We ran SevenNet-l3i5 (machine-learned potential) on Re2ZnAl (P4/mmm, #123) (remark: without LO-TO splitting) and found that its highest phonon wavenumber at q = 0 (without LO–TO splitting) is 412 cm⁻¹.
We ran PBEsol on rock-salt NaCl (Fm-3m, #225) (at p = 6 GPa) (remark: without LO-TO splitting) and found that its highest phonon wavenumber at q = 0 (without LO–TO splitting) is 238 cm⁻¹. Experimentally, NaCl (Fm-3m) has a highest zone-centre phonon of 164 cm⁻¹ (film, far-infrared transmission).
We ran PBEsol on TiWGe2 (P4mm, #99) (remark: without LO-TO splitting) and found that its highest phonon wavenumber at q = 0 (without LO–TO splitting) is 333 cm⁻¹.
We ran r²SCAN on VNbC2 (P-6m2) (remark: without LO-TO splitting) and found that its highest phonon wavenumber at q = 0 (without LO–TO splitting) is 755 cm⁻¹.
We ran LDA on TiSiC2 (P-4m2, #115) (remark: without LO-TO splitting) and found that its highest phonon wavenumber at q = 0 (without LO–TO splitting) is 819 cm⁻¹.
We ran PET-OMAD-S (machine-learned potential) on CaCu2Si2 (I4/mmm, #139) (remark: without LO-TO splitting) and found that its highest phonon wavenumber at q = 0 (without LO–TO splitting) is 433 cm⁻¹.
We ran r²SCAN+rVV10 on CsCu2ICl2 (P21/m, #11) (remark: without LO-TO splitting) and found that its highest phonon wavenumber at q = 0 (without LO–TO splitting) is 242 cm⁻¹.
When rock-salt YS (Fm-3m) is calculated with BLYP (remark: without LO-TO splitting), the highest phonon wavenumber at q = 0 (without LO–TO splitting) is 259 cm⁻¹.
When 2H-silicon carbide (P63mc, #186) (biaxially strained by -0.75% in the (10-10) plane) is calculated with GFN1-xTB (tight binding) (remark: without LO-TO splitting), the highest phonon wavenumber at q = 0 (without LO–TO splitting) is 730 cm⁻¹. Experiment gives unstrained SiC (3-layer polytype, F-43m) a highest zone-centre phonon of 795 cm⁻¹ (Raman).
When Nb3ZrN4 (P-6m2) is calculated with r²SCAN (remark: without LO-TO splitting), the highest phonon wavenumber at q = 0 (without LO–TO splitting) is 649 cm⁻¹.
When AlB2-type scandium diboride (P6/mmm, #191) (at p = 20 GPa) is calculated with PET-OMAD-S (machine-learned potential) (remark: without LO-TO splitting), the highest phonon wavenumber at q = 0 (without LO–TO splitting) is 876 cm⁻¹.
When SrMgZn4P4 (P21/m, #11) is calculated with r²SCAN (remark: without LO-TO splitting), the highest phonon wavenumber at q = 0 (without LO–TO splitting) is 342 cm⁻¹.
When fluorite-type nickel disilicide (at p = 2 GPa) is calculated with GFN1-xTB (tight binding) (remark: without LO-TO splitting), the highest phonon wavenumber at q = 0 (without LO–TO splitting) is 205 cm⁻¹.
We ran PBEsol on 2H-LiNbS2 (-1% strain applied along the [0001] axis) (remark: without LO-TO splitting) and found that its highest phonon wavenumber at q = 0 (without LO–TO splitting) is 477 cm⁻¹.
We ran r²SCAN+rVV10 on cesium metagermanate (C2/m, #12) (remark: without LO-TO splitting) and found that its highest phonon wavenumber at q = 0 (without LO–TO splitting) is 787 cm⁻¹.
We ran LDA on In2AlP2As (I-4m2, #119) (remark: without LO-TO splitting) and found that its highest phonon wavenumber at q = 0 (without LO–TO splitting) is 404 cm⁻¹.
We ran PET-OMat-S (machine-learned potential) on TiMoC (I41md, #109) (remark: without LO-TO splitting) and found that its highest phonon wavenumber at q = 0 (without LO–TO splitting) is 671 cm⁻¹.
We ran PBEsol on scandium tantalate (I-4m2, #119) (remark: without LO-TO splitting) and found that its highest phonon wavenumber at q = 0 (without LO–TO splitting) is 676 cm⁻¹.
When GaAl2P2Sb (Cm) is calculated with PBEsol (remark: without LO-TO splitting), the highest phonon wavenumber at q = 0 (without LO–TO splitting) is 434 cm⁻¹.
When KNbB2O6 (Cc, #9) is calculated with r²SCAN+rVV10 (remark: without LO-TO splitting), the highest phonon wavenumber at q = 0 (without LO–TO splitting) is 1425 cm⁻¹.
When β1-Cu3Al (Fm-3m) is calculated with PET-OMat-S (machine-learned potential) (remark: without LO-TO splitting), the highest phonon wavenumber at q = 0 (without LO–TO splitting) is 285 cm⁻¹.
When TaMo (Pm-3m) is calculated with r²SCAN (remark: without LO-TO splitting), the highest phonon wavenumber at q = 0 (without LO–TO splitting) is 228 cm⁻¹.
We ran CHGNet 0.3.0 (machine-learned potential) on B3 aluminum arsenide (remark: without LO-TO splitting) and found that its highest phonon wavenumber at q = 0 (without LO–TO splitting) is 183 cm⁻¹. Experiment gives it a highest zone-centre phonon of 363 cm⁻¹ (zinc blende, Raman).
When Hf2ZrC2N (I4mm, #107) is calculated with PBEsol (remark: without LO-TO splitting), the highest phonon wavenumber at q = 0 (without LO–TO splitting) is 617 cm⁻¹.
We ran MACE-MPA-0 (machine-learned potential) on Ta3Ru2Ti (P4/mmm, #123) (remark: without LO-TO splitting) and found that its highest phonon wavenumber at q = 0 (without LO–TO splitting) is 259 cm⁻¹.
We ran r²SCAN+rVV10 on Tl2Hg3S4 (C2/c, #15) (remark: without LO-TO splitting) and found that its highest phonon wavenumber at q = 0 (without LO–TO splitting) is 352 cm⁻¹.
We ran r²SCAN on rock-salt TaC (Fm-3m) (at 8 GPa) (remark: without LO-TO splitting) and found that its highest phonon wavenumber at q = 0 (without LO–TO splitting) is 564 cm⁻¹.
We ran r²SCAN on Ti2MoAl5 (P4/mmm, #123) (remark: without LO-TO splitting) and found that its highest phonon wavenumber at q = 0 (without LO–TO splitting) is 355 cm⁻¹.
We ran PET-OMAD-S (machine-learned potential) on WSi2Ru (Fm-3m, #225) (remark: without LO-TO splitting) and found that its highest phonon wavenumber at q = 0 (without LO–TO splitting) is 319 cm⁻¹.
When ordered Hf0.5Zr0.5O2 (P21212, #18) is calculated with r²SCAN (remark: without LO-TO splitting), the highest phonon wavenumber at q = 0 (without LO–TO splitting) is 778 cm⁻¹.
We ran PET-OMAD-S (machine-learned potential) on zinc-blende aluminium phosphide (F-43m, #216) (biaxially strained by +1.6% in the (110) plane) (remark: without LO-TO splitting) and found that its highest phonon wavenumber at q = 0 (without LO–TO splitting) is 422 cm⁻¹. As measured, unstrained AlP (F-43m) has a zone-centre TO phonon of 54.6 meV (300 K).
We ran r²SCAN on chalcopyrite silver aluminum diselenide (remark: without LO-TO splitting) and found that its highest phonon wavenumber at q = 0 (without LO–TO splitting) is 360 cm⁻¹.